Crystal, Space group, Theory, Result, measured
BiBeCl₅ (bismuth beryllium chloride), C2/c, r2SCAN+rVV10, calculated direct band gap 3.79 eV, -
InB₅O₈(OH)₂, C2, HSE06, calculated direct band gap 6.75 eV; calculated E_gap with SO coupling 6.65 eV, -
thallium bismuth sulfide, R-3m, HSE06, calculated direct band gap 0.93 eV, band gap 0.4 eV
Tl₂Ba₄Cu₂O₉ (thallium barium copper oxide), Pmmm, r2SCAN, calculated direct band gap 0.73 eV, -
Ba₃Ga₂TiO₈ (barium gallium titanium oxide), Pc, HSE06, calculated direct band gap 3.81 eV, -
Zn₃AsBr₃, Pm, HSE06, calculated direct band gap 2.16 eV, -
KLiSnAs₂ (potassium lithium tin arsenide), I-4m2, HSEsol, calculated direct band gap 0.76 eV; density ρ 4.20 g/cm³, -
half-Heusler LiMgBi, F-43m, HSE06, calculated direct band gap 1.12 eV; calculated E_gap with SO coupling 0.48 eV, band gap 0.4 eV (antifluorite type)
Co₂O(SO₄), C2/m, r2SCAN, calculated direct band gap 1.14 eV, -
PdPtI8, I41, HSE06, calculated direct band gap 0.99 eV, -
Sn₂(BF₄)Cl₃, P31m, HSE06, calculated direct band gap 3.53 eV, -
tetrarooseveltite (bismuth arsenate), -, HSE06, calculated direct band gap 4.47 eV, -
cesium tetrafluoroaluminate, P-62m, HSE06, calculated direct band gap 9.38 eV, -
delafossite silver aluminate, R-3m, r2SCAN, calculated direct band gap 3.33 eV, -
Ga₄AlN₅ (gallium aluminum nitride), Imm2, HSE06, calculated direct band gap 3.40 eV; density ρ 5.59 g/cm³; energy relative to competing phases 14 meV atom⁻¹, "Al0.2Ga0.8N (alloy, P63mc): optical gap 3.88 eV (film, n-type, on sapphire, from transmission cut-off near 320 nm, nominal composition, optical transmission)"
half-Heusler ScNiBi, -, HSE06, calculated direct band gap 1.33 eV, -
MgCd₂S₃ (magnesium cadmium sulfide), Immm, r2SCAN+rVV10, calculated direct band gap 1.24 eV, -
Li₃CuS₂ (lithium copper sulfide), Ibam, HSE06, calculated direct band gap 3.39 eV, -
Pt₄Se₃Cl₂, C2/c, HSE06, calculated direct band gap 1.61 eV, -
BaUOsO₇ (barium uranium osmium oxide), Cmcm, r2SCAN+rVV10, calculated direct band gap 0.51 eV, -
α-Al₄SiC₄, -, r2SCAN, calculated direct band gap 1.68 eV, "smallest direct gap 3.2 eV (hexagonal wurtzite-type Al4SiC4, phase modulated spectroscopic ellipsometry)"
BiSbCl4, P21, HSE06, calculated direct band gap 2.25 eV, -
InGa₅B₂O₁₂, P2₁/m, r2SCAN, calculated direct band gap 3.45 eV, -
Tl₂ZrF₆ (thallium zirconium fluoride), Fm-3m, r2SCAN+rVV10, calculated direct band gap 5.14 eV, -
lead(II) sulfide, Pm, PBE, calculated direct band gap 1.59 eV, "PbS (rocksalt, Fm-3m): smallest direct gap 0.41 eV (300 K)"
RbGd₂SbS₂, P6₃/mmc, PBE, calculated direct band gap 0.37 eV, -
Zn₂Al₃CrO₈ (zinc aluminum chromium oxide), R-3m, r2SCAN+U, calculated direct band gap 3.85 eV, -
LuBi(BO₃)₂, P2₁, r2SCAN, calculated direct band gap 4.27 eV, -
TlAu₃I₄ (thallium gold iodide), P-1, r2SCAN, calculated direct band gap 2.23 eV, -
Cu2CdO4, I41/amd, r2SCAN, calculated direct band gap 1.14 eV, -
CsXeF3, P63/mmc, r2SCANh, calculated direct band gap 2.56 eV; density ρ 3.70 g/cm³; energy relative to competing phases 133 meV atom⁻¹, -
Ca3BiS3I3, R-3m, HSE06, calculated direct band gap 1.46 eV, -